Task: estimate the r2SCAN+rVV10, for the best-conducting or the mean polarisation result for LiMg3Pt2 [Pn-3m].
Answer: lowest plasmon energy for the electric field along the most conductive direction or averaged over directions 7.61 eV

Task: estimate the DFT (PBE) result for K2TiMoO6 [Amm2, No. 38].
Answer: electron band mass 1.02 m₀

Q: What does PBEsol on HSE06 bands with spin–orbit coupling give for GaAlPSb [Pmm2, No. 25] (-1.2% uniaxial strain along [010]) (remark: doubtful)?
A: The average μ$_{h}$ normal to the stress axis at room temperature is 601.4 cm2/V·s.

Q: What does r2SCAN+rVV10 give for beryllium sulfide (BeS) [P6$_{3}$mc, No. 186]?
A: The ω$_{max}$(Γ) without LO-TO splitting is 654 cm-1, the frequency ω of the phonon with the highest infrared intensity is 571 cm-1, the strongest IR peak intensity normalized to the sum of all IR intensities is 65 %, the integrated intensity of the strongest infrared band is 732 km/mol per formula unit and the summed intensity of all IR-active modes per unit volume is 39.36 km/mol per Å³.

Task: estimate the r2SCAN+U result for strontium vanadium technetium oxide (Sr$_{4}$V$_{3}$TcO$_{12}$) [Im$\bar{3}$m, No. 229].
Answer: average volume per atom 11.6 Å³ per atom

Task: estimate the r2SCAN meta-GGA result for intermetallic OsBe$_{2}$ [I4/mmm, No. 139].
Answer: formation energy -0.10 eV/atom

Task: estimate the LDA against the same mixture result for potassium calcium rhodium silicide (K$_{2}$CaRhSi) [P4/nmm, No. 129] (compare: mixture).
Answer: E(compound) − E(competing-phase mixture) in DFT-LDA 50 meV atom⁻¹

Q: What does DFT (PBE) give for Nb$_{4}$AsP$_{3}$ [Cm, No. 8]?
A: The avg. distance from Nb to its 6 NNs is 2.567 Å.

Q: What does r2SCAN meta-GGA give for barium silver oxide (BaAgO$_{2}$) [P4/mmm, No. 123]?
A: The energy width ΔE of the transparent range above the lowest plasmon resonance is 0.00 eV, the photon-energy span of the hyperbolic band is 1.77 eV, the chroma C* is 33, the CIELAB L* is 57, the a* (CIE 1976 L*a*b*) is 19 and the yellowness (b*) is 28.

Task: estimate the PET-OMAD-S (machine-learned potential) result for tin selenide (SnSe$_{2}$) [Fd$\bar{3}$m, No. 227].
Answer: average volume per atom 26.0 Å³ per atom
Experiment gives SnSe2 (P-3m1) a volume of 25.73 Å³/atom (diffraction).

Q: What does r2SCAN meta-GGA give for zirconium cobalt antimonide (Zr$_{6}$CoSb$_{2}$) [P$\bar{6}$2m, No. 189]?
A: The average volume per atom is 21.2 Å³ per atom.

Task: estimate the r2SCAN meta-GGA result for NaYGeO4 [Pnma].
Answer: formation energy -2.69 eV/atom